La3Y2Al3O12 (space group #230)
functional: PBEsol
theoretical density: 5.35 g/cm³
energy above the lowest-energy combination of other phases: 64 meV/atom

Ca2Pt2O7 (space group Fd-3m)
functional: r2SCAN
saturation magnetization: 0.17 T
Fermi-level spin polarization: -76 %

Y2Si2O7 (space group #62)
functional: r2SCAN
highest phonon frequency ω_max: 1075 cm-1
frequency of the highest longitudinal optical (LO) mode at the Γ point: 1075 cm-1
average phonon frequency: 452 cm-1
Debye temperature from the mean phonon frequency: 867 K
maximum phonon gap: 182 cm-1
zero-point vibrational energy: 84.0 meV/atom

La4RuRh2 (space group #12)
functional: r2SCAN
abs. cross section per particle volume (small sphere in water, 400–700 nm): 11 μm²/μm³
abs. cross section per particle volume (small sphere in water, 700–1350 nm): 4.3 μm²/μm³

HfTiAs2 (space group P-3m1)
functional: r2SCAN
average interband ε₂ between 800 and 2500 nm: 37

Li2PuSnBr8 (space group #2)
functional: r2SCAN+rVV10 shifted to the HSE06 gap
refractive index in the long-wavelength limit: 2.23
clamped-ion dielectric permittivity ε(∞): 4.97
index of refraction at 589 nm: 2.08
birefringence Δn at long wavelengths: 0.418
birefringence Δn at 589 nm: 0.270
direct absorption edge (α = 1 μm⁻¹): 1.07 eV

Ca2LaZn2Ga2 (space group #166)
functional: r2SCAN
zz component of the Ca electric-field-gradient tensor in its principal axis system: 1.43 ×10²¹ V/m²
η of the EFG at Ca: 0.00
magnitude of e²qQ/h at the Ca site: 1.41 MHz
Ca NQR frequency ν_NQR (highest line): 0.303 MHz
zz component of the La electric-field-gradient tensor in its principal axis system: 1.41 ×10²¹ V/m²
η of the EFG at La: 0.00

CuInS2 (space group #33), (110) facet, top layer CuS, then S
functional: r2SCAN
tensile surface stress τ averaged over in-plane directions: -0.4 N/m

amorphous (SiO2)0.785(La2O3)0.105(SrO)0.11
functional: r2SCAN+rVV10
remark: a learned potential made the glass
Cahill–Pohl κ_min at 300 K: 0.90 W m⁻¹ K⁻¹
Cahill-Pohl minimum thermal conductivity at high temperature: 1.0 W m⁻¹ K⁻¹
v_L: 4.97 km s⁻¹
v_T: 2.84 km s⁻¹

MgW4Ir5 (space group #123), (110) facet, t_film = 3.9 Å
functional: PET-OMAD-S (machine-learned potential)
surface energy: 3.1 J m-2

Bi2GeO5 (space group #15)
functional: r2SCAN
volume: 16 Å³ per atom
experimental value: Bi2GeO5 (Cmc21): volume 14.46 Å³/atom (diffraction)

ordered Ag2Sn0.5Ge0.5SeTe2 (space group #8)
functional: PBEsol
remark: doubtful: the gap is so narrow that the bands may be crossed or inverted
calculated bandgap: 0.0 eV

ordered Hg0.25Zn0.75Se (space group #215)
functional: B3LYP+SOC
calculated lowest direct bandgap: 1.459 eV

Sc6As5Te (space group #12)
functional: r2SCAN
real relative permittivity (n² − k²) at 633 nm: 11
imaginary part of the dielectric constant at a wavelength of 633 nm: 11

ScTe (space group #194), -1% equibiaxial strain in (0001)
functional: r2SCAN
mean density of states in a window of roughly ±0.2 eV centred on E_F: 0.595 states/eV per atom
strain energy E_s: 1.349 meV/atom
⟨σ_∥⟩ (tension positive): -0.876 GPa

MgNiP (space group I4/mmm)
functional: r2SCAN
formation energy per atom: -0.6 eV per atom